Simulation summary

Zn₃BaLi₉ (C2/m) was studied in r2SCAN (remark: the magnetic order is undecided), where its largest atom-resolved magnetic moment equals 0.12 Bohr magnetons, its magnetisation μ0M equals 0.04 T and its magnitude of the spin polarisation P at the Fermi energy equals 1 %.

A Ta–Ga defect pair (Ta_Hf–Ga_Hf) in ZrHfO₄ (Pc) (ordered mixed crystal) was studied in PBE0 (remark: the host may rearrange around Ga_Hf–Ta_Hf(+2); the host may rearrange around Ga_Hf(+1)), where its binding energy Eb (energy cost of separating the pair) for Ga_Hf¹⁺ + Ta_Hf¹⁺ ⇌ (Ga_Hf-Ta_Hf)²⁺ equals 0.07 eV.

an Ag(110) [Fm3̄m]/NbBO₄(110) [I4₁/amd] stack was studied in r²SCAN+rVV10 (remark: this method failed a lab check: work of separation), where its W_sep equals 0.615 J/m^2.

Within r²SCAN+rVV10, the (0001) surface of In₂MgSe₂S₂ (R3̄m) (Se termination above In) is found to have an out-of-plane displacement of outer selenium atoms (positive away from the slab centre) of 0.00 Å.

Within PBEsol, SiC (I2₁2₁2₁) (P = 20 GPa) is found to have a softest optical mode frequency at q = 0 (negative if unstable) of 191.7 cm⁻¹.

Within r2SCAN, TiLi₂Cs₂O₄ (P1̄) is found to have a stiffness coefficient c45 of -1.6 GPa, a stiffness coefficient c46 of 0.8 GPa and a stiffness coefficient c56 of -5.7 GPa.

Cs3ThU2Te6 (C2/m) was studied in r²SCAN+rVV10, where its size of the spin moment per thorium atom with spin-orbit interaction included equals 0.17 Bohr magnetons, its size of the spin moment per uranium atom with spin-orbit interaction included equals 2.69 Bohr magnetons and its net spin magnetic moment including spin–orbit interaction equals 6.57 μB per formula unit.

Within r2SCAN, La2RuAu (P2/m) is found to have a number of electrons in occupied 5d states per Au atom of 9.6 and a centroid of the occupied Au 5d PDOS (EF = 0) of -4.86 eV.

Ga on Zn's site in ZnGa2SiAs4 (I-42m) was studied in DD-RSH-CAM, where its (1+/0) defect level above the top of the valence band equals 1.79 eV and its (1+/0) defect level below the bottom of the conduction band equals 0.00 eV.

MgPt6Sb (P4/mmm) was studied in r2SCAN, where its calculated Eg^SOC equals 0.00 eV.

Within r2SCAN, Pb₂CO₃Cl₂ (P4/mbm) is found to have an average volume per atom of 18.6 Å3/atom. Experiment gives Pb2CO3Cl2 (P4/mbm) a volume of 18.48 Å³/atom (diffraction).

Within MACE-MPA-0 (machine-learned potential), VTiSi (P4/nmm) (uniaxially strained by -1% along [100]) is found to have a softest optical mode frequency at q = 0 (negative if unstable) of 152.8 cm⁻¹.

CrAg₆SiO₈ (I4₁/amd) was studied in HSE06 + spin-orbit coupling, where its Seebeck coefficient along a at zero doping and T = 600 K equals -297 μV K⁻¹, its Seebeck coefficient along a at zero doping and T = 900 K equals -253 μV K⁻¹, its undoped c-axis Seebeck coefficient at 600 K equals -271 μV K⁻¹ and its undoped c-axis Seebeck coefficient at 900 K equals -217 μV K⁻¹.

Cr substituting for Mg (Cr_Mg) in MoMgN₂ (P6₃/mmc) (1 in every 8 substituted) was studied in PBEsol, where its total spin moment per cell equals 4.002 Bohr magnetons and its largest local magnetic moment (spin contribution) equals 3.096 Bohr magnetons.

Within r²SCAN+rVV10, GeMoTe₆ (C2/m) is found to have an ωp of 2.30 eV, a Fermi-surface rms average of vF of 3.79 ×10⁵ m/s, an electrical resistivity times electron MFP of 39.0 ×10⁻¹⁶ Ω m², a lowest free-carrier plasma energy of 1.17 eV, a maximum plasma frequency of 2.79 eV and an electrical resistivity times electron mean free path (ρ·λ) for transport along the best axis of 28.5 ×10⁻¹⁶ Ω m².

Within r2SCAN, Ga₂Ag₃Sr (C2/m) is found to have an EFG Vzz (Sr) of 1.59 ×10²¹ V/m², a Sr-site field-gradient asymmetry parameter of 0.48, a magnitude of the Sr quadrupole coupling constant of 11.7 MHz and a highest NQR transition frequency for Sr of 1.91 MHz.

Within r2SCAN, ZrHfB₄ (Pmmm) is found to have a stiffness coefficient c11 of 600 GPa, a stiffness coefficient c12 of 123 GPa, a stiffness coefficient c13 of 59.2 GPa, a stiffness coefficient c22 of 451 GPa, a stiffness coefficient c23 of 123 GPa and a stiffness coefficient c33 of 599 GPa.

NbS₂H (R3m) was studied in r²SCAN+D3(BJ), where its hole conductivity effective mass (directional harmonic mean) equals 0.909 m_0.

A vacant Nb site (Vac_Nb) in NbAu₃Te₄ (P4̄3m) was studied in HSE06 (remark: further charges may be stable), where its (1+/0) defect level above the top of the valence band equals 0.21 eV, its (1+/0) defect level below the bottom of the conduction band equals 1.36 eV, its (0/3−) defect level above the top of the valence band equals 0.78 eV, its (0/3−) defect level below the bottom of the conduction band equals 0.80 eV, its (3−/5−) defect level above the top of the valence band equals 1.10 eV and its (3−/5−) defect level below the bottom of the conduction band equals 0.48 eV.

Within r²SCAN+rVV10, IrLa₃NSe (P2₁/m) is found to have a calculated band gap Eg of 0.00 eV.

Within TM, Ag2NiGeS4 (I-4) (remark: doubtful: it includes the strain energy of another functional's geometry) is found to have a formation energy per atom of -0.18 eV per atom.

TaRhSr₂O₆ (I4/m) was studied in r²SCAN + spin-orbit coupling (remark: The undoped crystal's own electrons and holes change the coefficient by 10 μV/K or more up to 10¹⁸ per cm³ at 900 K, and the second set's often at heavier doping and lower temperature too. Those values hang on the gap, and on giving electrons and holes the same relaxation time. r2SCAN usually makes a gap too narrow. HSE06 gives these bands a gap of 2.99 eV), where its relaxation-time-normalized electrical conductivity of the undoped crystal parallel to the a axis at 900 K equals 0.0032 ×10¹⁸ per Ω m s and its undoped conductivity σ along lattice vector c divided by scattering time τ at 900 K equals 0.0011 ×10¹⁸ per Ω m s.

Within r²SCAN+U+rVV10, TiMgKCl₆ (C2/c) is found to have a F_vib(50 K) of 32 meV atom⁻¹, a F_vib(100 K) of 27 meV atom⁻¹, a F_vib(200 K) of 7 meV atom⁻¹, a F_vib(298 K) of -24 meV atom⁻¹, a F_vib(600 K) of -162 meV atom⁻¹ and a F_vib(1000 K) of -403 meV atom⁻¹.

AlCeGeO (P4/nmm) was studied in r2SCAN, where its formation energy per atom equals -1.83 eV per atom.

AgMgVO4 (I-4) was studied in r2SCAN, where its largest longitudinal piezoelectric stress constant equals 0.24 C/m², its maximum longitudinal piezoelectric strain constant equals 7.2 pC/N, its largest shear piezoelectric strain coefficient equals 20.2 pC/N, its absolute value of the hydrostatic piezoelectric modulus dh equals 0.0 pC/N, its maximum longitudinal piezoelectric voltage coefficient equals 114 mV m/N and its maximum thickness-mode electromechanical coupling coefficient k_t² equals 1.1 %.

Within r2SCAN, NiW (P2₁/m) is found to have an imaginary part of the interband dielectric function at 3 eV of 22 and an imaginary part of the interband dielectric function at 5 eV of 14.

Within HSE06 + spin-orbit coupling, p-type conduction in cubic Rb₂Te (remark: The holes are so heavy that they may hop rather than move in bands, which the calculation assumes) is found to have a (PF/τ)_max (300 K) of 9.2 ×10¹⁰ W/(m K² s), a (PF/τ)_max (600 K) of 7.3 ×10¹⁰ W/(m K² s) and a (PF/τ)_max (900 K) of 5.8 ×10¹⁰ W/(m K² s).

Within r2SCAN, Ge3Te4 (R-3m) is found to have a theoretical density of 5.79 g/cm^3, a cohesive energy of 2.96 eV per atom and an electronic density of states at the Fermi level N(EF) of 0.336 per eV per atom.

Within r2SCAN, Sc4TaRu5 (P4/mmm) is found to have an average interband contribution to Im(ε) in the 800–2500 nm range of 15.

Within r²SCAN+rVV10, the (111) surface of LaBi (Fm-3m) (ending in half a plane of Bi over La) is found to have a WF of 4.66 eV.

Within r2SCAN, Al₂Ti₆C (Fm3̄m) is found to have a DOS within ~0.2 eV of EF of 1.032 states/eV per atom, a spin polarisation near the Fermi level of -50.95 % and a largest local magnetic moment (spin contribution) of 0.226 Bohr magnetons.

Pt2SnSb3 (Pm) was studied in r2SCAN, where its bulk modulus B equals 110 GPa.